Simulation summary

[r2SCAN+U] K₃UBr₆ (P2₁/c): mean Bader atomic volume of potassium = 23.0 Å³, mean Bader atomic volume of uranium = 22.8 Å³, mean Bader atomic volume of bromine = 46.3 Å³
[r²SCAN] V₃Pd (Cmmm): average partial charge on vanadium by Bader partitioning = 0.27 e, average partial charge on palladium by Bader partitioning = -0.80 e
[r2SCAN+rVV10] C18H12CrF6 (P-1): ΔE_f = -0.29 eV/atom
[r²SCAN] Ba₂CO₄ (Pnma): magnetic moment = 0.00 μB/atom
[r²SCAN] Mn₅Ge₃ (P6₃/mcm), (10-10) face, top layer Ge, then Mn: μ_loc (topmost Mn atoms) = 3.51 μ_B
[r²SCAN] La₂Pt₃Ga₄Al (P-4m2): average partial charge on lanthanum by Bader partitioning = 1.63 e, average partial charge on platinum by Bader partitioning = -1.50 e, average partial charge on gallium by Bader partitioning = 0.03 e, average partial charge on aluminum by Bader partitioning = 1.16 e
[HSE06] Tm₂GeI₂ (R-3m) (remark: 4f levels left out): computed band gap = 0.53 eV
[r2SCAN+rVV10 with HSE06 band edges] cubic Mg₃P₂ (110)/cubic ZnTe (110) heterojunction: valence-band offset (Mg₃P₂ minus ZnTe) = -0.849 eV, conduction-band offset (Mg₃P₂ minus ZnTe) = -0.652 eV
[rVV10] CuNCO (Cm): bulk elastic modulus = 21 GPa
[r²SCAN] CrMnP (P-62m): ħω_p (intraband, unscreened) = 2.08 eV, minimum unscreened ħω_p over polarizations = 1.81 eV, first (lowest) plasmon energy = 19.75 eV, fraction of incident sunlight absorbed by an opaque specimen = 50 %, visible transmittance T_vis at a film thickness of 10 nm = 29 %, hyperbolic window width = 0.00 eV
[HSE06] RuNi₂Cu (P-6m2), (11-20) face, 6.4 Å film (remark: doubtful: it includes the strain energy of another functional's geometry): surface energy σ = 2.36 J m-2
[r²SCAN] Ca₃LaP₃ (P2₁3), at 300 K: median MFP of heat-carrying phonons = 21 nm, median v_g of heat-carrying phonons = 2.6 km s⁻¹, median heat-carrier lifetime = 6.2 ps
[HSE06+SOC] CdC₅ONH₅Cl₂ (C2/c), electron carriers: thermoelectric power (TEP) at 600 K with doping of 1e+18 per cubic centimetre = -734 μV/K, thermoelectric power (TEP) at 600 K with doping of 1e+19 per cubic centimetre = -535 μV/K, thermoelectric power (TEP) at 600 K with doping of 1e+20 per cubic centimetre = -336 μV/K, thermoelectric power (TEP) at 600 K with doping of 1e+21 per cubic centimetre = -132 μV/K
[r2SCAN shifted to the HSE06 gap+SOC] Rb₄TlCl₅ (I4/m): refractive index n (λ → ∞) = 1.66, optical permittivity ε_opt = 2.76, 589 nm refractive index = 1.69, Δn(λ → ∞) = 0.012, optical anisotropy Δn (589 nm) = 0.018, Abbe coefficient = 28
[r²SCAN] YBCO (Ba2YCu3O7): V/N = 13.2 Å^3/atom [observed: volume = 13.30 Å³/atom (diffraction)]
[r2SCAN+rVV10] AgAuF₄ (silver tetrafluoroaurate) (C2/c): electric field gradient (EFG) V_zz at silver nuclei = 6.92 ×10²¹ V/m², EFG asymmetry (Ag) = 0.41
[HSE06] TlAgMoO₄ (P2₁/m): computed band gap = 3.59 eV
[r²SCAN] Ti3FeRh2Al3 (P-62m): 3d orbital population per Ti atom (occupied states) = 2.9, barycentre of the filled part of the Ti 3d band referenced to the Fermi energy = -2.31 eV, 3d orbital population per Fe atom (occupied states) = 6.9, barycentre of the filled part of the Fe 3d band referenced to the Fermi energy = -2.37 eV, 4d orbital population per Rh atom (occupied states) = 8.4, barycentre of the filled part of the Rh 4d band referenced to the Fermi energy = -3.19 eV
[r²SCAN] LaZn₂ (P-62m): V/N = 22.0 Å^3/atom [observed: LaZn2 (Imma): volume = 23.00 Å³/atom (diffraction)]
[vdW-DF] IrRh2Pt12 (I4/m) (remark: doubtful: it includes the strain energy of another functional's geometry): ΔE_f = 0.06 eV/atom
[r²SCAN] AgZn3Ga4 (C2/m): electric field gradient (EFG) V_zz at silver nuclei = 4.02 ×10²¹ V/m², EFG asymmetry (Ag) = 0.00
[r²SCAN] Ir₂Zn₅Ga (Immm): iridium 5d density of states at the Fermi energy per eV per iridium atom = 0.38, zinc 3d density of states at the Fermi energy per eV per zinc atom = 0.007, gallium 4s density of states at the Fermi energy per eV per gallium atom = 0.070, gallium 4p density of states at the Fermi energy per eV per gallium atom = 0.25
[r2SCAN+rVV10] amorphous Ge14Sb5Te81 (remark: a learned potential made the glass): harmonic specific heat at 100 K = 0.173 J/g·K, harmonic specific heat at 150 K = 0.190 J/g·K, harmonic specific heat at 200 K = 0.198 J/g·K, harmonic specific heat at 250 K = 0.201 J/g·K, harmonic specific heat at 300 K = 0.203 J/g·K, harmonic specific heat at 400 K = 0.206 J/g·K
[r²SCAN] Mn₂Fe₂PdNi₃ (C2/m): V/N = 12.3 Å^3/atom
[r2SCAN with HSE06 band edges] keutschite (AgCu₂AsS₄), As(Cu) center, in the growth that favours it most: ΔE_f(q = +2) with the Fermi energy at the VBM = 1.50 eV, ΔE_f(q = 0) with the Fermi energy at the VBM = 2.01 eV, ΔE_f(q = -1) with the Fermi energy at the VBM = 2.97 eV, ΔE_f(q = -2) with the Fermi energy at the VBM = 3.78 eV
[GGA-PBEsol] ThOs₄As₁₀P₂ (C2/m): theoretical density = 9.95 g/cm³, decomposition energy ΔE_d (compound minus competing phases) = 16 meV atom⁻¹
[r²SCAN] LaPd8Cu4 (I4/mmm): 5d orbital population per La atom (occupied states) = 2.0, barycentre of the filled part of the La 5d band referenced to the Fermi energy = -2.91 eV, 4f orbital population per La atom (occupied states) = 0.2, barycentre of the filled part of the La 4f band referenced to the Fermi energy = -2.04 eV, 4d orbital population per Pd atom (occupied states) = 9.4, barycentre of the filled part of the Pd 4d band referenced to the Fermi energy = -2.44 eV
[r²SCAN] Zr₄C₃S (Cmmm): theoretical density = 6.300 g/cm³, ⟨d_NN⟩ = 2.363 Å, cell parameter a = 6.927 Å, lattice constant b = 9.700 Å, c = 3.397 Å, average distance from Zr to its 6 nearest neighbors = 2.429 Å
[r²SCAN] Y₃IrPdAl₂Sn₂ (Amm2): electric field gradient (EFG) V_zz at aluminum nuclei = -3.10 ×10²¹ V/m², EFG asymmetry (Al) = 0.40
[r²SCAN] BaAg₂TiF₈ (P2/m): distance to the convex hull = 79 meV atom⁻¹, energy of cohesion = 4.58 eV/atom, theoretical density = 4.87 g/cm³
[GGA-PBEsol] Hf2Ti2NbN5 (R-3m), -1.2% biaxial strain in the (0001) plane: electronic DOS in a window of about ±0.2 eV centered on the Fermi energy = 0.343 states/eV per atom, E_strained − E_unstrained = 4.839 meV atom⁻¹, avg. in-plane stress (+ = tension) = -6.164 GPa
[BEEF-vdW] InAlWO₆ (P-31c): V/N = 11.4 Å^3/atom